Formula; Symmetry; Case; measured; Method; Result
Fe2Si; P6_3/mmc; -; -; LDA; net magnetization 0.83 Bohr magnetons per atom
V2Ru; P-3m1; -; -; r2SCAN; root-mean-square band velocity at E_F 4.03 10⁵ m/s
Li3IrSn; R3m; -; -; r2SCAN; average volume per atom 15.8 Å^3/atom
Li3AcBi2; P-3m1; -; -; PBEsol, quasi-harmonic to first order; "average linear thermal expansion coefficient at 300 K (PBEsol) 20.4 ppm/K; average Grüneisen parameter at 300 K (PBEsol) 1.49; PBEsol thermal pressure coefficient at 300 K 2.26 MPa/K"
KCuNiO2; Cmcm; -; -; r2SCAN; net magnetization 0.40 Bohr magnetons per atom
Tl2Ag3InTe4; P4_2/mcm; -; -; HSE06; computed lowest direct bandgap 0.37 eV
YScAlN3; P3m1; -; -; LAK; directional harmonic mean hole mass ⟨1/m_h*⟩⁻¹ 0.444 m₀
BaCu2Se2; I4/mmm; -1% biaxial strain in the (001) plane; -; PBE; "energy difference ΔE with respect to the unstrained lattice 1.368 meV per atom; average in-plane normal stress (+ tensile, − compressive) -0.957 GPa"
RhPS4; C2/m; -; -; HSE06; computed lowest direct bandgap 2.29 eV
12R-Rb2LiFeF6; -; -; volume 14.37 Å³/atom (diffraction); r²SCAN+U; average volume per atom 14.2 Å^3/atom
gamma''-NbNi3; -; -; -; PBEsol; "mean density of states in a window of roughly ±0.2 eV centred on E_F 0.413 states/eV per atom; ⟨v_F⟩ 4.066 10⁵ m/s; G_H 98.90 GPa; polycrystalline Young's modulus (Hill) 260.0 GPa; elastic tensor component C11 320.9 GPa; elastic tensor component C12 203.1 GPa"
CdTeMoO6; P-42_1m; two-dimensional structure, 1 layer; -; r²SCAN+D3(BJ)-ATM; energy of cleavage 0.48 J/m²